Simulation summary

Br_S in Bi₃In₄S₁₀ (P1̄) (Wyckoff 2i, x = 0.37, y = 0.52, z = 0.9, growth conditions giving the defect its lowest formation energy) was studied in r2SCAN with HSE06 band edges, where its formation energy with Fermi level in mid gap equals 0.28 eV. BeO (I4/m) was studied in r2SCAN+D3(BJ), where its volume equals 7.9 Å³/atom. When BeO (P63mc) is measured, the volume is 6.90 Å³/atom (diffraction). Within DD-r2SCANH, Cs₂RbRhF₆ (R3̄) ([112̄0], [0001] shear strain component = +1.5%) is found to have a calculated smallest direct gap of 8.063 eV. Within r2SCAN+rVV10, Ba₁₂Pd₅Ag (C2/m) is found to have a plasma frequency of 2.02 eV, a rms Fermi velocity of 3.55 ×10⁵ m/s, a resistivity times mean free path of 44.6 ×10⁻¹⁶ Ω m², a lowest plasma frequency of 1.79 eV, a highest plasma frequency of 2.42 eV and a resistivity times mean free path along best axis of 32.9 ×10⁻¹⁶ Ω m². Li_Zn in BaZnF₄ (Cmc2₁) was studied in r2SCAN with HSE06 band edges (remark: further charges may be stable), where its zero phonon line (electron capture at charge 0) equals 5.29 eV, its relaxation energy (electron capture at charge 0) equals 1.72 eV, its mean phonon energy (electron capture at charge 0) equals 60 meV, its lower bound on the Huang Rhys factor (electron capture at charge 0) equals 28.5, its classical barrier to nonradiative capture (electron capture at charge 0) equals 1.87 eV and its emission peak if radiative (electron capture at charge 0) equals 3.58 eV. Ag₂CdIn₂ (C2/m) was studied in r2SCAN, where its field gradient Vzz (Ag) equals -1.26 ×10²¹ V/m², its field gradient's asymmetry (Ag) equals 0.26, its field gradient Vzz (Cd) equals 12.9 ×10²¹ V/m², its field gradient's asymmetry (Cd) equals 0.01, its field gradient Vzz (In) equals -10.2 ×10²¹ V/m² and its field gradient's asymmetry (In) equals 0.02. TlMn₂SnO₆ (P1) was studied in r2SCAN+U, where its formation energy equals -1.69 eV/atom. Within r2SCAN, Zn₂Te₃O₈ (C2/c) (at a temperature of 300 K) is found to have a lattice thermal conductivity (a) of 2.0 W/(m K), a lattice thermal conductivity (b) of 1.7 W/(m K) and a lattice thermal conductivity (c) of 2.0 W/(m K). Sr₂Pd₂In (Fdd2) was studied in r2SCAN, where its mean Bader basin volume (Sr) equals 20.8 Å³, its mean Bader basin volume (Pd) equals 29.2 Å³ and its mean Bader basin volume (In) equals 30.2 Å³. Within HSE06, Nd(NO₃)(SO₄)·3H₂O (P2₁/m) (remark: 4f levels left out) is found to have a calculated band gap of 5.28 eV. Li4CuNpO6 (C2) was studied in r2SCAN, where its sizes of spin moments (with spin-orbit coupling, Cu) equals 0.64 μB and its sizes of spin moments (with spin-orbit coupling, Np) equals 0.93 μB. Within r2SCAN and HSE06, La13Gd3O24 (C2) is found to have a largest longitudinal e of 0.08 C/m², a largest longitudinal d of 0.5 pC/N, a largest shear d of 0.9 pC/N, a size of hydrostatic d of 0.4 pC/N, a largest longitudinal g of 3.2 mV m/N and a largest thickness coupling k2 of 0.0 %. Within r2SCAN, LaNi3Cu2 (P6/mmm) (remark: metallic, and in good metals electrons carry most of the heat) is found to have an electronic thermal conductivity by Wiedemann Franz at 300 K of 41 W/(m K), a bulk over shear modulus of 2.47, a longitudinal sound speed of 4.97 km/s, a transverse sound speed of 2.55 km/s, a mean sound speed of 2.86 km/s, a Debye temperature of 349 K and a minimum lattice thermal conductivity of 0.94 W/(m K). As measured, it has a Debye temperature of 349.3 K (Haucke compound, polycrystal, calorimetric, low-temperature calorimetry). Within r2SCAN+U+rVV10, saltonseaite (K₃NaMnCl₆) (R3̄c) is found to have a Curie Weiss temperature of -2.3 K. Ba3P6O6N8 (P-3) was studied in r2SCAN, where its electrons per atom (filled shells, N 2p) equals 4.4 and its band centre from the valence band top (filled shells, N 2p) equals -3.67 eV. Within r2SCAN+rVV10, Pb₃SnBr₈ (R3̄m) is found to have a mean electron effective mass of 0.50 m_e.